{"formula": "Ru₂TaY", "sg": "No. 123", "xc": "DFT-r2SCAN", "ε1 at 633 nm": 8.3, "imaginary relative permittivity (2nk) at 633 nm": 23}
{"formula": "Tl₂VF₄", "sg": "No. 139", "case": "ε_biax = +2.4% in the (001) plane, all other strains zero", "xc": "HISS", "maximum atom-resolved spin moment [Bohr magnetons]": 2.446, "strain-induced change in total energy [meV/atom]": 7.601, "direction-averaged in-plane stress σip (positive for tension) [GPa]": 2.701}
{"formula": "SrP₂O₆", "sg": "No. 4", "xc": "DFT-r2SCAN", "energy above the convex hull [meV/atom]": 13, "E_coh [eV atom⁻¹]": 5.57, "ρ [g/cm3]": 3.20, "lab value": "SrP2O6 (amorphous): density 3.15 g/cm³ (melt-quenched glass)"}
{"formula": "B82-AlZr₂", "case": "isolated Mo impurity", "xc": "DFT-r2SCAN", "remark": "it replaces Zr", "ΔH_sol at saturation [eV]": 0.77, "ΔV [Å³ per solute atom]": -9.6}
{"formula": "SnIn₄Se₄", "sg": "No. 205", "xc": "DFT-HSE06", "theoretical minimum direct band gap [eV]": 1.72, "theoretical SOC-corrected band gap [eV]": 1.57, "theoretical direct gap Eg,dir with spin-orbit coupling included [eV]": 1.57, "lab value": "band gap 1.6 eV (powder, diffuse reflectance UV-visible spectroscopy)"}
{"formula": "PuYLi₂Te₄", "sg": "No. 10", "xc": "r2SCAN+rVV10", "energy separation to the next valence band of the same spin [eV]": 0.17}
{"formula": "Bi4TeSe5", "sg": "Cm", "xc": "DFT (LDA)", "remark": "doubtful: the gap is so narrow that the bands may be inverted", "electron band mass [m0]": 0.13}
{"formula": "Nb₂Sb₂S₇", "sg": "No. 44", "xc": "DFT-HSE06", "theoretical electronic band gap [eV]": 0.82}
{"formula": "cuprite Cu₂O(110)/cubic Si(110) stack, fit 2", "xc": "r2SCAN+rVV10", "work of separation [J/m2]": 2.11, "shortest distance across the interface [Å]": 1.73, "potential step due to the interface dipole [eV]": -0.815}
{"formula": "HgTl₂SiSe₄", "sg": "No. 121", "xc": "r2SCAN and r2SCAN+rVV10", "highest linear electro-optical (Pockels) coefficient [pm/V]": 3.69, "(n³r)_max [pm/V]": 96.1, "largest electro-optic n³r normalised to the permittivity along the field [pm/V]": 4.01}
{"formula": "GaAgO₂", "sg": "No. 122", "xc": "DFT-r2SCAN", "Pugh ratio (K/G)": 7.69, "vl [km/s]": 4.56, "transverse sound velocity [km/s]": 1.52, "average sound velocity [km/s]": 1.73, "ΘD [K]": 216, "κ_min [W/(m·K)]": 0.74}
{"formula": "WC-type NbN", "xc": "DFT-HSE06", "theoretical electronic band gap [eV]": 0.00, "lab value": "NbN (phase not stated): band gap 0 eV (a metal, no gap)"}
{"formula": "Ru₂ScB₃", "sg": "No. 63", "xc": "DFT-r2SCAN", "ωp [eV]": 2.26, "vF,rms [×10⁵ m/s]": 2.83, "product of resistivity and mean free path [×10⁻¹⁶ Ω m²]": 31.1, "minimum plasma frequency [eV]": 1.61, "maximum plasma frequency [eV]": 3.03, "ρλ along the most favorable axis [×10⁻¹⁶ Ω m²]": 18.0}
{"formula": "MnSbO₄", "sg": "No. 60", "xc": "r2SCAN+U", "Mn atomic magnetic moment μ(Mn) [Bohr magnetons]": 3.39}
{"formula": "Ga₂RuY₈", "sg": "No. 12", "xc": "DFT-r2SCAN", "main component Vzz of the EFG tensor at Ru [×10²¹ V/m²]": -0.96, "quadrupole asymmetry parameter for ruthenium": 0.50, "absolute value of the nuclear quadrupole coupling constant of ruthenium [MHz]": 10.6, "highest-frequency Ru NQR line [MHz]": 3.06, "main component Vzz of the EFG tensor at Ga [×10²¹ V/m²]": 3.32, "quadrupole asymmetry parameter for gallium": 0.39}
{"formula": "CsBC₄N₄", "sg": "No. 88", "xc": "DFT-HSE06", "theoretical widest band gap in the vicinity of the Fermi level [eV]": 7.940, "theoretical E_gap (HOMO-LUMO) [eV]": 7.940}